Formula	Space group	Case	Method	Remark	Result	measured
tetragonal gallium arsenide (GaAs)	P42/mnm	n-type conduction	r2SCAN with spin–orbit coupling	The undoped crystal's own electrons and holes change the coefficient by 10 μV/K or more up to 10¹⁸ per cm³ at 900 K, and the second set's often at heavier doping and lower temperature too. Those values hang on the gap, and on giving electrons and holes the same relaxation time. r2SCAN usually makes a gap too narrow. HSE06 gives these bands a gap of 1.24 eV	largest ratio of power factor to scattering time at 300 K 11 ×10¹⁰ W/(m K² s); largest ratio of power factor to scattering time at 600 K 39 ×10¹⁰ W/(m K² s); largest ratio of power factor to scattering time at 900 K 78 ×10¹⁰ W/(m K² s)	-
Ag2Cu	P3m1	Pt substituting for Ag (site 6 of 6), 1 in 24	GGA-PBEsol	-	D(E) averaged from about 0.4 eV below to about 0.4 eV above E_F 0.276 states/eV per atom	-
monoclinic SSeSi	P21/c	-	r2SCAN+rVV10	-	specific heat capacity at constant volume c_V (T = 298 K) 0.455 J/g·K	-
trigonal lanthanum gallium tantalum oxide (La3Ga5TaO14)	P321	-	r²SCAN	-	4p orbital population per Ga atom (occupied states) 0.8; mean energy of the filled gallium 4p states measured from the Fermi level -7.80 eV; 5d orbital population per Ta atom (occupied states) 2.4; mean energy of the filled tantalum 5d states measured from the Fermi level -7.23 eV; 2p orbital population per O atom (occupied states) 4.9; mean energy of the filled oxygen 2p states measured from the Fermi level -6.71 eV	-
Ag2Te	P-3m1	-	r2SCAN+rVV10	-	basal-plane hole effective mass 0.46 m₀; hole effective mass along the c axis 3.8 m₀	Ag2Te (β, Fm-3m): hole mass 1.5 m_e
tetragonal calcium nickel rhodium boride (CaNi2RhB)	P4/mmm	-	r²SCAN	-	Im ε_inter at ħω = 3 eV 11; Im ε_inter at ħω = 5 eV 4.2	-
LaRhN3	Cmmm	-	r²SCAN	-	CIELAB lightness 71; CIELAB red-green coordinate a* -3; CIELAB yellow-blue coordinate b* -2; chroma C* 4	-
rhombohedral thallium bismuth copper chloride (TlBiCu2Cl6)	R-3	-	r2SCAN+rVV10	-	in-plane (ab) electron effective mass 0.55 m₀; conduction-band effective mass along c 1.7 m₀	-
orthorhombic nickel rhodium silicide (Ni3RhSi2)	Pmc21	-	r²SCAN	metallic, and in good metals electrons carry most of the heat	K/μ 2.86; v_l 6.39 km s⁻¹; shear-wave speed c_s 3.12 km s⁻¹; mean sound speed 3.51 km s⁻¹; θ_D 463 K; minimal lattice thermal conductivity (k_min) 1.4 W m⁻¹ K⁻¹	-
NiGaO3	P63/mmc	+0.5% biaxial strain in the (11-20) plane	SevenNet-0 (machine-learned potential)	-	min. optical phonon freq. at Γ (imag. as negative) 61.11 1/cm	-
monoclinic AgBaSeTe2Y	C2/m	-	r2SCAN+rVV10	-	mean Bader atomic volume of silver 21.6 Å³; mean Bader atomic volume of barium 27.8 Å³; mean Bader atomic volume of yttrium 16.2 Å³; mean Bader atomic volume of tellurium 41.0 Å³; mean Bader atomic volume of selenium 35.3 Å³	-
Cs2PdBi2	Cmcm	-	r²SCAN	-	theoretical density 6.29 g/cm3; E_compound − E_competing phases -47 meV atom⁻¹; atomisation energy per atom 2.51 eV/atom	-
hexagonal sodium magnesium sulfide (Na6MgS4)	P63mc	V_Na, site 6c at 0.47 0.53 0.33	r2SCAN with HSE06 band edges	further charges may be stable	PL FWHM (300 K, electron capture, initial charge 0) 0.55 eV	-
K2AuVSe4	Fddd	-	r2SCAN+rVV10	-	4p orbital population per Se atom (occupied states) 4.7; centre of gravity of the occupied Se 4p states with respect to the top of the valence band -2.48 eV	-
wurtzite-derived orthorhombic N2SnZn	Pna21	-	AMSET without the carriers' screening of phonons (r2SCAN's bands fitted to HSE06's, with spin-orbit coupling)	-	POP share of the total electron scattering rate at 900 K (pure crystal) 96 %; AMSET n-type PF_best/PF_worst at 900 K and the optimal doping for the best axis 1.1; AMSET power factor at 900 K and optimal electron doping along the most favourable axis 6.5 μW/(cm K²); electrical conductivity σ calculated with AMSET for 10¹⁹ cm⁻³ electron doping at 900 K 175 S/cm; μ_e (n = 10¹⁹ cm⁻³, 900 K, AMSET) 109 cm² V⁻¹ s⁻¹	-
orthorhombic gadolinium molybdenum oxide (Gd4Mo4O11)	Pbam	-	r²SCAN	-	mean atomic volume 12.9 A^3/atom	volume 12.93 Å³/atom (293 K, diffraction)
tetragonal beryllium lithium vanadium oxide (BeLiVO4)	I-4	+1.5% biaxial strain in the (100) plane	LDA	-	calculated band-gap energy 3.46 eV	-
orthorhombic potassium gadolinium phosphide (K3GdP2)	Ibam	-	r2SCAN+rVV10	-	3p orbital population per K atom (occupied states) 6.0; centre of gravity of the occupied K 3p states with respect to the top of the valence band -14.56 eV; 5d orbital population per Gd atom (occupied states) 2.1; 4f orbital population per Gd atom (occupied states) 7.1; centre of gravity of the occupied Gd 4f states with respect to the top of the valence band -4.35 eV; 3p orbital population per P atom (occupied states) 4.4	-
orthorhombic strontium calcium magnesium arsenide (SrCaMgAs2)	Cmc21	hole-type charge carriers	HSE06 with spin–orbit coupling	-	largest ratio of power factor to scattering time at 300 K 3.2 ×10¹⁰ W/(m K² s); largest ratio of power factor to scattering time at 600 K 9.3 ×10¹⁰ W/(m K² s); largest ratio of power factor to scattering time at 900 K 19 ×10¹⁰ W/(m K² s)	-
ScSbTe3	R3m	-	HSE06+D3	-	mean atomic volume 28.9 A^3/atom	-
monoclinic O3Sc2	-	C_O, site 2a at 0 0 0, in the growth that favours it most	r2SCAN with HSE06 band edges	further charges may be stable	formation energy in the -2 charge state with the Fermi level at the valence band maximum 9.18 eV	-
cubic Al2Ba3Cl2O5	I213	-	r²SCAN	-	E_hull 0.0 meV atom⁻¹; atomisation energy per atom 5.70 eV/atom; theoretical density 4.42 g/cm3	-
zinc-blende boron nitride (100)/rhombohedral thallium bismuth sulfide (01-12) heterostructure	-	-	r2SCAN+rVV10 with HSE06 band edges	-	valence band offset of BN with respect to TlBiS2 -3.60 eV	-
monoclinic Mg3Se2Te	Cc	P_Se (site 1 of 2), 1 in 16	r²SCAN	-	total magnetization of the cell 1 μ_B; maximum local spin moment 0.448 μ_B	-